compound	symmetry	system	method	remark	result	lab value
ScPdCuSn	F-43m	-	DFT-r2SCAN	-	imaginary part of the interband dielectric function at 0.5 eV 23; imaginary part of the interband dielectric function at 0.75 eV 14; imaginary part of the interband dielectric function at 1 eV 10; imaginary part of the interband dielectric function at 1.25 eV 11; imaginary part of the interband dielectric function at 1.5 eV 25; imaginary part of the interband dielectric function at 2 eV 22	-
ZrCo	Pnma	-	DFT-r2SCAN	-	average volume per atom 16.3 Å3/atom	ZrCo (Pm-3m): volume = 16.09 Å³/atom (diffraction)
Sr2ScGaS5	Cmc21	Li on Sr's site, site 4a at 0 0.12 0	DD-RSH-CAM	-	E(+1/-1) - E_VBM 1.10 eV; E_CBM - E(+1/-1) 2.46 eV	-
CsUPuO6	Imma	-	DFT-r2SCAN	-	E_form -3.03 eV atom⁻¹	-
Pb8O3(B2O5)(BO3)2	Aea2	-	DFT-r2SCAN	-	average atomic basin volume of lead from Bader analysis 25.5 Å³; average atomic basin volume of boron from Bader analysis 1.6 Å³; average atomic basin volume of oxygen from Bader analysis 15.4 Å³	-
ZrTiSbP	P6_3mc	-	DFT-r2SCAN	-	product of resistivity and electron mean free path along the least favourable axis 46.1 ×10⁻¹⁶ Ω m²	-
C19H15N3	P-1	-	r2SCAN+rVV10	-	electron density-of-states effective mass 13 m0; effective DOS N_c (T = 300 K) 1.2e+21 per cm³; energy offset of the second conduction band from the first 0.19 eV; hole effective mass m_h* 9.4 m0; effective hole mass for density of states calculations 5.9 m0; effective density of states in the valence band at 300 K 3.6e+20 per cm³	-
Sc3N2	P-3m1	-	DFT-r2SCAN	metallic, and in good metals electrons carry most of the heat	Wiedemann–Franz electronic thermal conductivity at 300 K 35 W/m·K; B/G ratio 1.65; compressional wave velocity 7.84 km s⁻¹; transverse acoustic velocity 4.54 km s⁻¹; average elastic wave velocity v_m 5.04 km s⁻¹; characteristic Debye temperature Θ 620 K; amorphous limit of the lattice thermal conductivity 1.6 W/m·K	-
NiF2 (nickel fluoride)	Pbcn	-	r2SCAN+U	-	effective mass of electrons 4.80 m0	-
CdPd5As	P4/mmm	-	DFT-PBEsol	-	calculated bandgap energy 0.00 eV	-
LaAu4Zn2Al	R-3m	-	DFT-r2SCAN	-	EFG V_zz (La) 0.66 ×10²¹ V/m²; EFG asymmetry (La) 0.00; magnitude of C_Q(La) 3.28 MHz; highest ν_NQR(La) 0.703 MHz; EFG V_zz (Zn) 3.06 ×10²¹ V/m²; EFG asymmetry (Zn) 0.00	-
ScAgAl	P-62m	-	DFT-r2SCAN	-	Fermi-level density of states 0.33 per eV per atom	-
orthorhombic silicon diselenide	-	-	r2SCAN+rVV10	-	average volume per atom 28.0 Å3/atom	volume = 28.28 Å³/atom (diffraction)
La2ZrS5	Pnma	-	DFT-r2SCAN	-	effective mass of electrons 0.86 m0	-
Ca3In2Ge4	C2/m	-	DFT-r2SCAN	-	C_abs/V of a small sphere in water (400–700 nm) 9.6 μm²/μm³; C_abs/V of a small sphere in water (700–1350 nm) 2.5 μm²/μm³	-
RbTl2HoCl6	R3	-	r2SCAN+rVV10 shifted to the HSE06 gap	-	refractive index perpendicular to the c axis at 589 nm 1.85; refractive index for 589 nm light polarised parallel to the c-axis 1.82	-
Ca4RhAg	C2/c	-	DFT-r2SCAN	-	Re(ε) at 633 nm -7.3; Im(ε) at 633 nm 9.4	-
Bi3AsTe6	R3m	-	r2SCAN+rVV10	-	average on-site force constant of Bi 77 N/m; average on-site force constant of As 45 N/m; average on-site force constant of Te 69 N/m	-
Ti2Mn3Si4	Cmce	-	DFT-r2SCAN	-	E_form -0.43 eV atom⁻¹	-
YTaIr2Al	I-4m2	-	DFT-r2SCAN	-	Al 3p orbital occupancy per atom 2.3; occupied Al 3p band center relative to the Fermi level -3.60 eV	-
Cs2Y2PaSe6	C2/m	temperature: 300 K	r2SCAN+rVV10	-	lattice contribution to the thermal conductivity parallel to a 1.8 W/m·K; b-axis lattice thermal conductivity 1.7 W/m·K; lattice thermal conductivity κ_l in the c direction 1.0 W/m·K	-
Sr6V9O2S22	P-1	-	DFT-r2SCAN	-	C11 109 GPa; C12 23.7 GPa; C13 35.2 GPa; C22 80.1 GPa; C23 29.2 GPa; C33 103 GPa	-
SrCuMnS3	P2_1/m	-	DFT-r2SCAN	-	Sr 4d contribution to N(E_F) in states per eV per Sr atom 0.079; Cu 3d contribution to N(E_F) in states per eV per Cu atom 0.35; Mn 3d contribution to N(E_F) in states per eV per Mn atom 0.43; S 3p contribution to N(E_F) in states per eV per S atom 0.35	-
Zr0.62Si0.26Ti0.12 glass	-	-	DFT-r2SCAN	a learned potential made the glass; not converged	Seebeck coefficient S at 300 K 0.8 uV/K	-
ScZrNi2(110) surface	Fm-3m	t_film = 11.1 Å	DFT-PBEsol	-	electron work function 3.62 eV	-
Cd3SeS2	Cmc2_1	-	QSGW	-	minimum vertical gap E_g,dir in qsGW 2.77 eV	-
Bi4Ti3O12	I4/mmm	-	GW (G0W0 from r2SCAN)	-	calculated bandgap energy 2.61 eV	Bi4Ti3O12 (phase not stated): band gap = 2.9 eV (photocatalyst sample)
C14H18Cl2N2	C2	-	r2SCAN+rVV10	-	E_hull 131 meV/atom; cohesion energy 4.70 eV atom⁻¹; calculated density 1.40 g/cm^3	-
Li3HoSb2	P-3m1	-	DFT-r2SCAN	-	Fermi-level density of states 0.011 per eV per atom	-
BaNiIr2	R3m	-	DFT-r2SCAN	-	Ba 5d contribution to N(E_F) in states per eV per Ba atom 0.081; Ni 3d contribution to N(E_F) in states per eV per Ni atom 1.28; Ir 5d contribution to N(E_F) in states per eV per Ir atom 0.53	-
Sr2Pt7ZnP3	I-4m2	-	DFT-r2SCAN	-	ħω_p 2.59 eV; √⟨v_F²⟩ 3.13 ×10⁵ m/s; ρ·λ 27.3 ×10⁻¹⁶ Ω m²; minimum plasma energy ħω_p 1.25 eV; highest plasma frequency ω_p in any direction 3.04 eV; resistivity scaling figure of merit ρλ for the best axis 20.1 ×10⁻¹⁶ Ω m²	-
ErVO4	I41/a	-	DFT-r2SCAN	-	wavenumber of the most intense infrared band 748 cm^-1; integrated IR intensity (strongest peak) 3362 km/mol; total infrared absorption intensity 6166 km/mol; ω_LO,max 920 cm^-1	-